First-principles data

La2Ni2Ga in P4/mbm, (1 0 0)-oriented surface, film thickness 7.2 Å; mBEEF (remark: doubtful: it includes the strain energy of another functional's geometry); surface energy: 1.0 J/m2
C30H22Br8Cd2N4O12 in P-1; r2SCAN+rVV10; mean Bader charge (N): -1.34 e; mean Bader charge (H): 0.29 e; mean Bader charge (Cd): 1.39 e; mean Bader charge (C): 0.38 e; mean Bader charge (O): -1.25 e; mean Bader charge (Br): -0.03 e
MnTcO3 in R-3; r2SCAN+U; magnetic moment: 0.4 μB/atom
zinc monoxide in P63mc; r2SCAN meta-GGA; gap slope with pressure: 9.5 meV/GPa; calculated gap slope with log volume: -1.43 eV; calculated least direct gap slope with log volume: -1.43 eV; hydrostatic bulk modulus: 150 GPa [expt.: ZnO (wurtzite, P63mc): pressure slope of the gap = 23.6 meV/GPa (powder, A-exciton ground state, micron-size particles, optical absorption), bulk modulus = 142.6 GPa (x-ray diffraction under pressure)]
SrCu3Sn4O12 in Im-3; r2SCAN and HSE06; electronic permittivity: 4.28; ionic permittivity: 7.79; refractive index: 2.07; birefringence: 0.000; reflectance below the gap: 0.121; electronic polarisability: 28.4 Å³ per formula unit
Cu2InAlSe4 in I-42m; HSE06+SOC; undoped conductivity over relaxation time (600 K): 5.9e-05 ×10¹⁸ per Ω m s; undoped conductivity over relaxation time (900 K): 0.0048 ×10¹⁸ per Ω m s
Ca2RuIr3Ga4 in P-4m2; r2SCAN meta-GGA; electrons per atom (filled shells, Ru 4d): 7.6; band centre from the Fermi level (filled shells, Ru 4d): -1.55 eV; electrons per atom (filled shells, Ir 5d): 8.3; band centre from the Fermi level (filled shells, Ir 5d): -2.40 eV; electrons per atom (filled shells, Ga 4s): 1.2; band centre from the Fermi level (filled shells, Ga 4s): -6.87 eV
Cu2O in Cmcm; DFT-LDA (remark: doubtful: it includes the strain energy of another functional's geometry); formation energy: -0.3 eV/atom [expt.: Cu2O (Pn-3m): formation enthalpy = -170.7 kJ/mol (298 K)]
CdGa4As4S in R3m, Ga on Cd's site, in the growth that favours it most; r2SCAN with HSE06 band edges; formation energy with Fermi level in mid gap: 0.27 eV
magnesium hexafluorostannate in P312; HSE06 hybrid DFT; calculated band gap: 7.6 eV
CsTaS3 in P63mc; HSE06 hybrid DFT; calculated band gap: 1.2 eV
Ta8BiTe in I4mm; r2SCAN+rVV10; density: 14.23 g/cm³; energy above competing phases: 24 meV/atom; cohesive energy: 7.23 eV/atom; states at Fermi level: 0.74 per eV per atom
MgTe in Pmmn, (010) surface, 21.0 Å film; HISS+SOC (remark: doubtful: it includes the strain energy of another functional's geometry); surface energy: 0.3 J/m2
disodium peroxide in P-62m; r2SCAN meta-GGA; density: 2.67 g/cm³; energy above competing phases: -72 meV/atom; cohesive energy: 3.16 eV/atom [expt.: density = 2.6 g/cm³ (hexagonal)]
Pt4SeS3 in P-4m2; r2SCAN+rVV10; shear modulus: 31 GPa; Young's modulus: 86 GPa
GeAsSe in Pnna; r2SCAN and r2SCAN+rVV10; highest polar longitudinal frequency: 323 cm-1